DFT results

| Compound | Space group | Case | lab value | Functional | Remark | Result |
|---|---|---|---|---|---|---|
| hexagonal ZnO(101̄0) deposited on orthorhombic Si₂N₂O(110) | - | - | - | r2SCAN+rVV10 | - | interfacial work of separation 2.00 J/m^2; shortest nearest-neighbor distance across the interface 1.65 Å; interfacial dipole energy -0.331 eV |
| RbGe3As3 | Pnma | Si on As's site, site 4c at 0.04 0.25 0.87 | - | HSE06 | - | acceptor ionization energy (0/-) 0.06 eV; E_CBM - E(0/-) 1.16 eV |
| Eu₂H₂BrCl | P4mm, No. 99 | - | - | r²SCAN | - | n(Eu 5d) per atom summed over filled states 1.1; mean energy of the filled europium 5d states measured from the valence band edge -4.73 eV; n(Eu 4f) per atom summed over filled states 7.0; mean energy of the filled europium 4f states measured from the valence band edge -0.11 eV; n(H 1s) per atom summed over filled states 1.2; mean energy of the filled hydrogen 1s states measured from the valence band edge -4.04 eV |
| SrLa2F8 | Cm | - | - | r²SCAN | - | main component V_zz of the EFG tensor at Sr 6.13 ×10²¹ V/m²; strontium electric field gradient (EFG) asymmetry parameter 0.10; unsigned quadrupole coupling constant (QCC) of Sr 45.2 MHz; max. NQR freq. (Sr) 7.52 MHz; main component V_zz of the EFG tensor at La 13.4 ×10²¹ V/m²; lanthanum electric field gradient (EFG) asymmetry parameter 0.20 |
| KMg(NH)(NH2) | Pnma | holes | - | HSE06 + SOC | - | maximum power factor divided by relaxation time at 300 K 18 ×10¹⁰ W/(m K² s); maximum power factor divided by relaxation time at 600 K 25 ×10¹⁰ W/(m K² s); maximum power factor divided by relaxation time at 900 K 26 ×10¹⁰ W/(m K² s) |
| In₃Bi | P4/mmm, No. 123 | - | - | r2SCAN+rVV10 | - | CIELAB lightness L* 91; CIELAB a* 1; color parameter b* -1; CIELAB chroma 1 |
| Y2Cu2Ga | Cmmm | - | - | LDA (VWN) | - | D(E) averaged from about 0.2 eV below to about 0.2 eV above E_F 0.730 states/eV per atom |
| PtCd₂In | P6₃/mmc, No. 194 | - | - | RPBE | −0.45 eV on another face | adsorption energy of COOH calculated with the RPBE functional -0.19 eV |
| Pt₁₀SnPb | Pmmm, No. 47 | (1+1) SL | - | r2SCAN+SOC | doubtful: it includes the strain energy of another functional's geometry | formation enthalpy -0.09 eV per atom |
| Heusler Cu₂HfAl | Fm3̄m, No. 225 | - | - | r²SCAN | - | formation enthalpy -0.36 eV per atom |
| Sr₂DyCu₂GaO₇ | Ima2, No. 46 | (411) facet, Sr-terminated, with Cu₂O₄ (out of Cu₂O₅) and Dy₂O beneath, from the bulk band edges | - | r²SCAN | 4f levels left out | surface EA 4.09 eV |
| LaCu₂As₂ | P4/nmm, No. 129 | - | - | r²SCAN | - | main component V_zz of the EFG tensor at La 0.39 ×10²¹ V/m²; lanthanum electric field gradient (EFG) asymmetry parameter 0.00; unsigned quadrupole coupling constant (QCC) of La 1.95 MHz; max. NQR freq. (La) 0.418 MHz |
| CdSi3 on amorphous Al2O3 | - | - | - | r²SCAN | a learned potential made the glass; this method failed a lab check: effective work function on HfO₂ | Φ_m,eff 4.070 eV |
| TlSr2NbO6 | P21/c | at 300 K | - | r²SCAN | - | phonon thermal conductivity in the a direction inside one 100 nm grain 2.1 W/mK; phonon thermal conductivity in the b direction inside one 100 nm grain 2.0 W/mK; κ_L ∥ c (within one 100 nm grain) 2.1 W/mK |
| LaGdO₂ | R3̄m, No. 166 | - | - | r²SCAN | - | net magnetic moment μ 0.00 μ_B/atom |
| Y₆SiP₂Se₃ | C2/m, No. 12 | - | - | r²SCAN | - | occupied Se 4p band centre relative to E_F -4.61 eV |
| CePa₉O₂₀ | P1̄, No. 2 | - | - | r²SCAN | - | Ce magnetic moment 0.92 Bohr magnetons |
| LiH2SeI | Pmma | - | - | mBJ | - | calculated widest DOS gap near the Fermi level E_F 4.090 eV; calculated E_gap (HOMO-LUMO) 4.090 eV |
| CdCoFeF6 | P42nm | - | - | r2SCAN+U | - | minimum cobalt–fluorine bond distance d_min 2.02 Å; minimum iron–fluorine bond distance d_min 2.03 Å; minimum cadmium–fluorine bond distance d_min 2.18 Å |
| YAg | Pm3̄m, No. 221 | - | bulk modulus = 70.1 GPa (single crystal, from measured single-crystal elastic constants) | PBEsol | - | incompressibility 76 GPa |
| 1T-VSe2 | P-3m1 | - | - | HSEsol | - | calculated E_g 0.00 eV |
| Li₂SnSeS₂ | Cmc2₁, No. 36 | - | - | HSE06+D3 | - | volume 21.9 Å³ per atom |
| CsUCl₄ | C2/c, No. 15 | - | - | r2SCAN+U | - | average Bader volume per Cs atom 38.7 Å3; average Bader volume per U atom 20.1 Å3; average Bader volume per Cl atom 32.3 Å3 |
| La₂RhGe₂ | C2/m, No. 12 | - | - | r²SCAN | - | G 26.5 GPa; elastic modulus 71.3 GPa; ν 0.35; density 7.19 g/cm^3; bulk modulus B 74.9 GPa; universal anisotropy index A^U 0.57 |